1. Na2TaNbN4 in P2/m, #10: DFT (r2SCAN) energy above the convex hull 7 meV per atom, cohesive energy (E_coh) 5.51 eV/atom, calculated density 6.56 g/cm3, SOC-corrected formation energy -1.049 eV/atom
2. RbCaHgCl5 in C2/c: r2SCAN+rVV10 energy above the convex hull 48 meV per atom, cohesive energy (E_coh) 3.22 eV/atom, calculated density 3.41 g/cm3, SOC-corrected formation energy -1.924 eV/atom
3. SrCuScTe3 in P21/m, #11: r2SCAN+rVV10 energy above the convex hull 0.0 meV per atom, cohesive energy (E_coh) 4.27 eV/atom, calculated density 5.62 g/cm3, SOC-corrected formation energy -1.295 eV/atom
4. C11H11ClN5O7Re in P-1, #2: r2SCAN+rVV10 energy above the convex hull 465 meV per atom, cohesive energy (E_coh) 4.77 eV/atom, calculated density 2.27 g/cm3, SOC-corrected formation energy -0.218 eV/atom
5. C15H13Cl2N3O5 in Cc: r2SCAN+rVV10 energy above the convex hull 345 meV per atom, cohesive energy (E_coh) 4.91 eV/atom, calculated density 1.68 g/cm3
6. SrHo2CuO5 in Pnma, #62: DFT (r2SCAN) (remark: 4f levels left out) energy above the convex hull 28 meV per atom, calculated density 7.94 g/cm3, non-4f contribution to the total magnetic moment 0.00 μB per formula unit
7. Li2YbGeOS3 in Cm, #8: DFT (r2SCAN) energy above the convex hull 104 meV per atom, cohesive energy (E_coh) 4.19 eV/atom, calculated density 4.39 g/cm3, SOC-corrected formation energy -1.579 eV/atom
8. RbNa2RhH6 in P-3m1, #164: DFT (r2SCAN) energy above the convex hull 41 meV per atom, cohesive energy (E_coh) 2.60 eV/atom, calculated density 2.35 g/cm3
9. GeSbSe in Pnna, #52: r2SCAN+rVV10 energy above the convex hull 14 meV per atom, cohesive energy (E_coh) 3.33 eV/atom, calculated density 5.10 g/cm3, SOC-corrected formation energy -0.147 eV/atom
10. SrB2S3O13 in Pnma: DFT (r2SCAN) energy above the convex hull 0.0 meV per atom, cohesive energy (E_coh) 5.14 eV/atom, calculated density 3.08 g/cm3
11. Fe2TiO4 in C2/c, #15: r2SCAN+U (remark: One structure of this formula that might lie lower, Fe2TiO4 (from the Materials Project, space group Cm, with 56 atoms in its primitive cell), went uncalculated, so the energy above the hull may be too low) energy above the convex hull 20 meV per atom
12. Ca3BCNBr2 in Pnma, #62: DFT (r2SCAN) energy above the convex hull 0.0 meV per atom, cohesive energy (E_coh) 4.85 eV/atom, calculated density 3.28 g/cm3
13. C13H10N4O in P-1, #2: r2SCAN+rVV10 energy above the convex hull 234 meV per atom, cohesive energy (E_coh) 5.23 eV/atom, calculated density 1.53 g/cm3
14. Na2CePrSe4 in P2/m, #10: r2SCAN+rVV10 (remark: 4f levels left out) energy above the convex hull 0.0 meV per atom, calculated density 4.88 g/cm3, net moment μ_net not counting the praseodymium 4f electrons 0.00 μB per formula unit
15. CsV4Se8O24Cl in I4, #79: r2SCAN+U energy above the convex hull 0.0 meV per atom, calculated density 3.89 g/cm3
16. Rb2NiNp3O12 in C2/m, #12: r2SCAN+U energy above the convex hull 61 meV per atom, calculated density 6.11 g/cm3
17. Ca7SBr12 in R-3: r2SCAN+rVV10 energy above the convex hull 24 meV per atom, cohesive energy (E_coh) 4.11 eV/atom, calculated density 3.31 g/cm3
18. Na4CoBr6 in Cc, #9: r2SCAN+U+rVV10 energy above the convex hull 76 meV per atom, calculated density 3.15 g/cm3
19. KIn2PuBr6 in R3: r2SCAN+rVV10 energy above the convex hull 62 meV per atom, cohesive energy (E_coh) 3.31 eV/atom, calculated density 4.49 g/cm3, SOC-corrected formation energy -1.411 eV/atom
20. Cs2CoF6 in Fm-3m, #225: r2SCAN+U energy above the convex hull 0.0 meV per atom, calculated density 4.13 g/cm3
21. Cu3(P2O7)2 in P-1: DFT (r2SCAN) energy above the convex hull 53 meV per atom, cohesive energy (E_coh) 4.84 eV/atom, calculated density 3.70 g/cm3
22. BiCuIrO6 in Pc: r2SCAN+U energy above the convex hull 29 meV per atom, calculated density 8.81 g/cm3, SOC-corrected formation energy -0.869 eV/atom
23. RbBiHgI6 in P312, #149: r2SCAN+rVV10 energy above the convex hull 62 meV per atom, cohesive energy (E_coh) 2.10 eV/atom, calculated density 5.09 g/cm3, SOC-corrected formation energy -0.627 eV/atom
24. RbEu2Br5 in I4/mcm, #140: r2SCAN+rVV10 energy above the convex hull 18 meV per atom, cohesive energy (E_coh) 3.89 eV/atom, calculated density 5.24 g/cm3